First-principles data

Within PBEsol+DMFT, Hf₃FeRh₂ in P4/mmm, #123 ((001)-plane biaxial strain: +2.4%, cell clamped out of plane) is found to have an electronic heat capacity coefficient γ of 26.346 mJ/(mol K²). Within r2SCAN meta-GGA, SrLa2Pt2 in P4/mbm is found to have an energy above hull of 83 meV/atom, a cohesive energy of 5.14 eV/atom, a states at Fermi level of 0.80 per eV per atom, an unenhanced Sommerfeld coefficient of 9.40 mJ/(mol K²), a density of 9.06 g/cm³ and a formation energy with spin-orbit coupling of -0.909 eV/atom. CuZn2AlS4 in I-42m was studied in r2SCAN meta-GGA, where its vibrational entropy (50 K) equals 21.6 J/(mol K), its vibrational entropy (100 K) equals 68.8 J/(mol K), its vibrational entropy (200 K) equals 156.0 J/(mol K), its vibrational entropy (298 K) equals 222.4 J/(mol K), its vibrational entropy (600 K) equals 352.8 J/(mol K) and its vibrational entropy (1000 K) equals 452.8 J/(mol K). Within r2SCAN meta-GGA, Ni2Cu3Al3 in P-62m is found to have an energy above hull of 83 meV/atom, a cohesive energy of 4.32 eV/atom, a states at Fermi level of 0.29 per eV per atom, an unenhanced Sommerfeld coefficient of 5.44 mJ/(mol K²) and a density of 6.56 g/cm³. Within PET-MAD, harmonic, on a structure that the potential relaxed and DFT didn't, NiIn₂Sb₃ in P2, #3 is found to have a ratio of the lowest phonon gap's upper edge to its lower (1 if there is no gap) by a learned potential of 1.04, a zero-point energy by a learned potential of 23.3 meV per atom and a vibrational entropy at 298 K by a learned potential of 249.0 J/(mol K). Within r2SCAN meta-GGA, MgTiIn2 in P4/mmm is found to have a vibrational entropy (50 K) of 14.0 J/(mol K), a vibrational entropy (100 K) of 48.0 J/(mol K), a vibrational entropy (200 K) of 103.2 J/(mol K), a vibrational entropy (298 K) of 140.0 J/(mol K), a vibrational entropy (600 K) of 208.0 J/(mol K) and a vibrational entropy (1000 K) of 258.4 J/(mol K). Within r2SCAN meta-GGA, NiPt in P1, #1 is found to have an energy above hull of 54 meV/atom, a cohesive energy of 5.24 eV/atom, a states at Fermi level of 0.84 per eV per atom, an unenhanced Sommerfeld coefficient of 3.96 mJ/(mol K²), a density of 15.87 g/cm³ and a formation energy with spin-orbit coupling of -0.070 eV/atom. In experiments on NiPt (P4/mmm), the formation enthalpy is -19 kJ/mol (298 K, calorimetry). In experiments on Pt0.5Ni0.5 (alloy, disordered fcc, Fm-3m), the Sommerfeld coefficient is 12.81 mJ/(mol K²) (polycrystal, disordered, low-temperature specific heat). TiN in P63/mmc was studied in PBEsol+DMFT, where its electronic heat capacity coefficient γ equals 2.348 mJ/(mol K²). Measurements on TiN (B1, Fm-3m) find a Sommerfeld coefficient of 3.3 mJ/(mol K²) (low-temperature specific heat). TmSc(BO₃)₂ in R-3, #148 was studied in harmonic phonons in HSE06 (as a correction to r²SCAN's), where its vibrational entropy at 298 K by HSE06 equals 154 J/(mol K), its harmonic heat capacity at 298 K by HSE06 equals 158 J/(mol K), its ratio of the lowest phonon gap's upper edge to its lower (1 if there is no gap) by HSE06 equals 1.05, its highest phonon at Γ without the LO shift by HSE06 equals 1264 cm⁻¹, its most imaginary phonon (negative, or 0 if there is none) by HSE06 equals 0 cm⁻¹ and its lowest optical phonon at Γ (negative if imaginary) by HSE06 equals 134 cm⁻¹. Within r2SCAN meta-GGA, Y12Fe6Sb in Im-3 is found to have an energy above hull of 107 meV/atom, a cohesive energy of 4.28 eV/atom, a states at Fermi level of 0.90 per eV per atom, an unenhanced Sommerfeld coefficient of 40.3 mJ/(mol K²), a density of 5.32 g/cm³ and a formation energy with spin-orbit coupling of -0.067 eV/atom. Within r2SCAN meta-GGA, Ba₂InZrO₆ in P4/mmm, #123 is found to have an energy above hull of 68 meV/atom, a cohesive energy of 5.72 eV/atom, a states at Fermi level of 0.48 per eV per atom, an unenhanced Sommerfeld coefficient of 11.4 mJ/(mol K²) and a density of 6.38 g/cm³. Cr₂O₅ in Pmmn, #59 was studied in r²SCAN+U+rVV10, where its vibrational entropy (50 K) equals 9.1 J/(mol K), its vibrational entropy (100 K) equals 30.8 J/(mol K), its vibrational entropy (200 K) equals 79.1 J/(mol K), its vibrational entropy (298 K) equals 121.8 J/(mol K), its vibrational entropy (600 K) equals 219.8 J/(mol K) and its vibrational entropy (1000 K) equals 302.4 J/(mol K). Within PBEsol+DMFT, ZrTiFe₄ in F-43m, #216 is found to have an electronic heat capacity coefficient γ of 66.72 mJ/(mol K²). SrAu₃In₃ in Pmmn, #59 was studied in r2SCAN meta-GGA, where its vibrational entropy (50 K) equals 74.2 J/(mol K), its vibrational entropy (100 K) equals 163.8 J/(mol K), its vibrational entropy (200 K) equals 275.8 J/(mol K), its vibrational entropy (298 K) equals 343.0 J/(mol K), its vibrational entropy (600 K) equals 464.1 J/(mol K) and its vibrational entropy (1000 K) equals 553.0 J/(mol K). Nb₁₀Si₇ in P-31m, #162 was studied in r2SCAN meta-GGA, where its energy above hull equals 47 meV/atom, its cohesive energy equals 6.37 eV/atom, its states at Fermi level equals 0.55 per eV per atom, its unenhanced Sommerfeld coefficient equals 22.1 mJ/(mol K²) and its density equals 6.88 g/cm³. Zr₄Zn₂O in C2/m, #12 was studied in r2SCAN meta-GGA, where its energy above hull equals 26 meV/atom, its cohesive energy equals 5.10 eV/atom, its states at Fermi level equals 0.87 per eV per atom, its unenhanced Sommerfeld coefficient equals 14.42 mJ/(mol K²) and its density equals 6.92 g/cm³. (Zr₀.₇₉Si₀.₂₁)O₂ glass was studied in r²SCAN+rVV10 (remark: a learned potential made the glass), where its vibrational entropy at 300 K equals 2.15 k_B per atom and its zero-point energy equals 75.7 meV/atom. Within r2SCAN meta-GGA, La3Pt2Sn4 in C2/m is found to have an energy above hull of 52 meV/atom, a cohesive energy of 4.99 eV/atom, a states at Fermi level of 0.59 per eV per atom, an unenhanced Sommerfeld coefficient of 12.51 mJ/(mol K²), a density of 8.92 g/cm³ and a formation energy with spin-orbit coupling of -0.962 eV/atom. Hf₂VS₃Se₃ in P3m1, #156 (cell parameters taken from Hf₂SnS₃Se₃) was studied in PBEsol+DMFT, where its electronic heat capacity coefficient γ equals 85.914 mJ/(mol K²). SrMg₂Au₂ in I4/mmm, #139 was studied in r2SCAN meta-GGA, where its energy above hull equals 0.0 meV/atom, its cohesive energy equals 3.08 eV/atom, its states at Fermi level equals 0.51 per eV per atom, its unenhanced Sommerfeld coefficient equals 6.05 mJ/(mol K²), its density equals 7.45 g/cm³ and its formation energy with spin-orbit coupling equals -0.681 eV/atom. Within r²SCAN, harmonic, at constant volume, La₂Hf₂O₇ pyrochlore (element: La) is found to have a harmonic heat capacity at 298 K by r2SCAN of 222 J/(mol K). Experiment gives it a heat capacity of 229.4 J/(mol K) (298.15 K, adiabatic calorimetry). CrPt₆Cu₅ in Immm, #71 was studied in r2SCAN meta-GGA, where its energy above hull equals 11 meV/atom, its cohesive energy equals 4.98 eV/atom, its states at Fermi level equals 0.58 per eV per atom, its unenhanced Sommerfeld coefficient equals 16.4 mJ/(mol K²), its density equals 15.68 g/cm³ and its formation energy with spin-orbit coupling equals -0.210 eV/atom. Within PBEsol+DMFT, YNiP₂(100) in I-4m2, #119 (film thickness 3.8 Å) is found to have an electronic heat capacity coefficient γ of 4.708 mJ/(mol K²). Within r2SCAN meta-GGA, Ti3MoGa2 in P4/mmm is found to have an energy above hull of 58 meV/atom, a cohesive energy of 4.66 eV/atom, a states at Fermi level of 0.46 per eV per atom, an unenhanced Sommerfeld coefficient of 6.48 mJ/(mol K²) and a density of 6.66 g/cm³.